At the r²SCAN's bands fitted to HSE06's (with spin-orbit coupling) level, TlCuO [I4_1/a] (temperature: 900, bands: hse06, doping: 19) shows a bandgap of the input band structure (HSE06 with spin-orbit coupling, negative if the bands overlap) of 1.24 eV.
According to rigid-ion Morse (force field), Mg2TiO4 [P-3m1] has a lowest q = 0 optical phonon frequency ν_opt (minus sign if imaginary) of -62.80 cm^-1.
At the OFR2 level, L12 CrPt3 [Pm-3m] shows a density of states N(E) averaged over approximately EF ± 0.4 eV of 1.121 states/eV per atom, a spin polarisation near the Fermi level of 54.67 % and a highest spin magnetic moment among all atomic sites of 2.917 μ_B. In the lab, it shows an ordered moment of 2.22 μB (for Cr, 300 K, ordered alloy).
According to r2SCAN meta-GGA, Ba3Au2In9 [Immm] has a spectral width of the hyperbolic regime of 0.00 eV and an average interband dielectric loss factor ε″ over the 800–2500 nm band of 46.
At the r²SCAN with HSE06 band edges level, the point defect Sr_{Cu} in SrCu2GeSe4 [Ama2] (in the growth regime where the defect forms most readily) (remark: further charges may be stable) shows a midgap formation energy of 1.68 eV.
According to r2SCAN meta-GGA, Sc5ZrCo4 [P4/mmm] has a D_calc of 5.33 g/cc.
At the r2SCAN meta-GGA level, Pd2CuIn [P4/mmm] shows an a of 4.061 angstrom and a c of 3.696 angstrom.
At the r2SCAN meta-GGA level, Ra2Cu2O3 [C2/m] shows a formation energy per atom of -1.73 eV atom⁻¹.
According to r2SCAN meta-GGA, MgGe(BO3)2 [R-3] (temp. 600 K) has a cubic-to-harmonic force ratio in percent at classical thermal displacements of 17, a four-phonon scattering as a percentage of all scattering of heat-carrying phonons of 7 and a percentage contribution of tunneling to thermal conductivity of 6.
At the r2SCAN meta-GGA level, ScCu14Al [Amm2] shows a volume of 12.2 Å³/atom.
According to r2SCAN meta-GGA, Bi(SeO3)Br [P2_12_12_1] has a theoretical lowest direct bandgap including spin-orbit interaction of 3.12 eV.
At the HSE06 hybrid DFT level, Sr2Fe2O5 [Fmmm] shows a maximum absolute site-projected moment within Fe spheres of 3.93 μ_B and a maximum absolute site-projected moment within O spheres of 0.12 μ_B. Experiment gives Sr2Fe2O5 (Pnma) an ordered moment of 4.5 μB (for Fe, 77 K).
At the r2SCAN meta-GGA level, a (0001) slab of Sc2HfN2 [R-3m] shows a surface energy of 1.38 J/m².
At the r²SCAN with HSE06 band edges level, the point defect Ca_{Ag} in CaAg2O4 [I4_1/a] (remark: further charges may be stable) shows a reorganisation energy λ for hole capture by a centre of charge -1 of 0.17 eV, an avg. phonon energy (h⁺ capture at q = -1) of 37 meV and a lower bound on the electron–phonon coupling strength (Huang–Rhys S) for hole capture at defect charge -1 of 4.6.
At the r2SCAN meta-GGA level, LaNi3Pd2 [P6/mmm] shows an abs(CQ) for Ni of 3.58 MHz, a maximum nickel nuclear quadrupole resonance (NQR) frequency of 1.79 MHz, an electric field gradient (EFG) Vzz at palladium nuclei of -9.10 ×10²¹ V/m², a Pd-site field-gradient asymmetry parameter of 0.00, an abs(CQ) for Pd of 145 MHz and a maximum palladium nuclear quadrupole resonance (NQR) frequency of 43.6 MHz.
According to rev-vdW-DF2, WSe2 [P-3m1] (under 8 GPa) has a volume of 18.4 Å³/atom. When WSe2 (P63/mmc) at ambient pressure is measured, the volume is 20.15 Å³/atom (diffraction).